Simulation summary

Crystal  Symmetry  System  Functional  Proportion of states on the magnetic ions at the poorer edge of the DMFT band gap, defined as 0 if the gap is absent or set by a broad band [%]  Electronic heat capacity coefficient by DMFT [mJ/(mol K²)]  experiment
marcasite CoS2  -  double counting: fixed, kelvin: 600  PBEsol+DMFT at 600 K with a fixed double counting  0.0  23.7  CoS2 (Pa-3): Sommerfeld coefficient 25.8 mJ/(mol K²) (single crystal)
rhombohedral LaNiO3  -  double counting: following, kelvin: 600  PBEsol+DMFT at 600 K  0.0  11.5  LaNiO3 (R-3c): Sommerfeld coefficient 11.7 mJ/(mol K²) (on a single crystal)
KRu4O8 (potassium ruthenium oxide)  I4/m  -  PBEsol+DMFT at 600 K  0.0  40  -
ZrNi4P2  P42/mnm  -  PBEsol+DMFT at 600 K with a fixed double counting  0.0  19.6  -
NaCo2O4 (sodium cobalt oxide)  Pmmn  double counting: following, kelvin: 600  PBEsol+DMFT at 600 K  0.0  25.9  NaCo2O4 (P63/mmc): Sommerfeld coefficient 49.98 mJ/(mol K²) (approximate value)
YRh2O6 (yttrium rhodium oxide)  P-31m  double counting: following, kelvin: 600  PBEsol+DMFT at 600 K  0.0  66.6  -
NbVSe4 (niobium vanadium selenide)  P2/m  double counting: fixed, kelvin: 600  PBEsol+DMFT at 600 K with a fixed double counting  0.0  26.4  -
NiNb4C2S4  P2/m  -  PBEsol+DMFT at 600 K with a fixed double counting  0.0  31  -